Computed values

## cubic barium dichloride in Fm3̄m, at 6 GPa
GW (G0W0@PBE) results
calculated E_g^dir: 8.013 eV

## w-BN in P63mc, -0.8% biaxial strain in the (11-20) plane
HSE06@PBE results
calculated E_g^dir: 10.02 eV
observed: BN (hexagonal (layered), P63/mmc): smallest direct gap = 6.42 eV (film, 300 K, photocurrent excitation spectroscopy)

## ZrO2 in P42/nmc, -3.6% biaxial strain in the (110) plane, other dimensions held
GW (G0W0@PBE) results
calculated E_g^dir: 5.402 eV
observed: ZrO2 (tetragonal, P42/nmc): smallest direct gap = 5.87 eV (film, nanostructure, 5 nm layers in Al2O3 nanolaminate, Al2O3 absorption subtracted, optical transmission and reflection)

## zinc telluride (ZnTe) in F4̄3m, +1% biaxial strain in the (001) plane, other dimensions held
PBE0 results
calculated E_g^dir: 2.773 eV
observed: unstrained ZnTe (cubic, F-43m): band gap = 2.26 eV (300 K)

## Ruddlesden-Popper dibarium stannate in I4/mmm, -0.8% uniaxial strain along [001]
HSE06@PBE results
calculated E_g^dir: 4.827 eV

## rhombohedral yttrium oxide fluoride (0001) surface, 12.5 Å film
HSE06@PBE results
calculated E_g^dir: 6.572 eV
observed: bulk YOF (R-3m): band gap = 7.2 eV (powder)

## Al₂AsSb (112̄0) surface in P3m1, 10.4 Å film
PBE+D2 results
calculated E_g^dir: 1.320 eV

## NaLiO in I4/mmm
PBE0@PBE results
calculated E_g^dir: 4.034 eV

## SrBr2 in P42/mnm
DFT-HSE06 results
calculated E_g^dir: 5.673 eV

## antifluorite dimagnesium silicide
GW (G0W0@PBE) results
calculated E_g^dir: 2.453 eV
observed: smallest direct gap = 2.17 eV

## GaAl₂AsP₂ in P3m1
DFT-PBE results
calculated E_g^dir: 1.446 eV

## wurtzite beryllium monosulfide
DFT-HSE06 results
calculated E_g^dir: 6.268 eV

## InScAl₂O₆ (001) surface in P2₁/c, 10.3 Å film
vdW-DF-cx results
calculated E_g^dir: 1.691 eV

## Si₃C₂Ge (110) surface in C222₁, 9.1 Å film
PW91 results
calculated E_g^dir: 0.728 eV

## BAlSb2 in P-4m2
DFT-HSE06 results
calculated E_g^dir: 0.592 eV

## half-Heusler HfPtGe, +1% biaxial strain in the (110) plane
DFT-PBEsol results
calculated E_g^dir: 1.065 eV